crystal  symmetry  system  lab value  theory  remark  result
YbCo4P12  Im-3  -  -  r2SCAN  -  bulk modulus 149 GPa
Al₅IrCr  P4/mmm  -  -  r2SCAN  -  theoretical band gap with spin-orbit coupling 0.00 eV
CoIrScB₂  I4̄m2  -  -  LDA  -  density of states within about 0.2 eV of the Fermi level 0.477 states/eV per atom
W₂TaB₄(112) surface  Immm  -  -  r2SCAN  on (112), next to W  barrier to splitting adsorbed CO2 in r2SCAN 1.05 eV; energy of CO2's fragments side by side in r2SCAN -1.25 eV; transition-state energy for splitting CO2 in r2SCAN 0.09 eV
CuVO3  C2/m  -  -  r2SCAN  -  energy of formation -1.9 eV per atom
NiTb₂BaO₅  Immm  absolute temperature 300 K  -  r2SCAN+U  -  cubic forces at classical thermal displacements percent of harmonic 15; four phonon percent of heat carrying phonons scattering 12; tunnelling percent of conductivity 13
WSSe  P3m1  -  WSSe (R3m): optical gap 1.84 eV (film, 1 layer, photoluminescence band centre)  HSE06+D3(BJ)  -  theoretical band gap 1.2 eV
C₁₃H₁₃FN₂OS  P1̄  -  -  r2SCAN+rVV10  -  mean Bader basin volume (C) 9.5 Å³; mean Bader basin volume (H) 5.7 Å³; mean Bader basin volume (O) 17.6 Å³; mean Bader basin volume (N) 13.5 Å³; mean Bader basin volume (S) 31.0 Å³; mean Bader basin volume (F) 16.1 Å³
BiAg₄Pd₃  I4/mmm  -  -  r2SCAN  -  states at Fermi level with spin-orbit coupling 0.37 per eV per atom
ScCu₂KB₂S₆  P3̄  -  -  HSE06  -  static permittivity 8
HfZr3Cu2  P4/mmm  -  -  r2SCAN  -  resistivity times mean free path along worst axis 20.3 ×10⁻¹⁶ Ω m²; spin polarisation of current -12 %
Al₄Cu₃Ru  P4/mmm  -  -  HSE06  -  lowest optical phonon at the zone centre (negative if imaginary) 93.54 cm⁻¹
ZnCdMg₂O₄  I4̄2m  nitrogen on the oxygen site (N_{O})  -  r2SCAN with HSE06 band edges  -  unpaired electrons (charge +1) 2; unpaired electrons (charge 0) 1; unpaired electrons (charge -1) 0.00
WLuO₄Cl  P1̄  -  -  r2SCAN  -  strongest infrared line 910 cm-1; strongest infrared line's intensity 1274 km/mol; total infrared intensity 4925 km/mol; highest polar longitudinal frequency 1008 cm-1
BiLaRb₂S₄  P2/m  -  -  r2SCAN+SOC  -  hole mass (harmonic mean over directions) 0.705 m_e
TiTe  Pnma  -  -  optB86b-vdW  -  density of states within about 0.4 eV of the Fermi level 0.769 states/eV per atom